Calculated properties

According to r²SCAN, AlRhY<sub>2</sub> (space group P2<sub>1</sub>/m, monoclinic) has a volume of 23 Å³/atom.
At the PBEsol level, Hf2Pd3Au4 (space group C2/m) shows a volume of 17 Å³/atom.
At the r²SCAN level, Ni3Pd2Cu (space group P-3m1) (at 3 GPa) shows a volume of 12 Å³/atom.
At the AM05 level, HgCd<sub>3</sub>S<sub>2</sub>Te<sub>2</sub> (space group P3m1, trigonal) (uniaxially strained by +2% along [0001]) shows a volume of 30 Å³/atom.
At the r²SCAN level, PdRu<sub>2</sub>Y<sub>4</sub> (space group R-3m, rhombohedral) shows a volume of 23 Å³/atom.
At the PBEsol level, hexagonal cadmium monosulfide shows a volume of 25 Å³/atom. In the lab, it shows a volume of 25.12 Å³/atom (diffraction).
According to LDA, NbTe4 (space group P4/mcc) has a volume of 28 Å³/atom. As measured, it has a volume of 27.67 Å³/atom (diffraction).
At the r²SCAN level, SnRh<sub>4</sub>La (space group F-43m, cubic) shows a volume of 18 Å³/atom.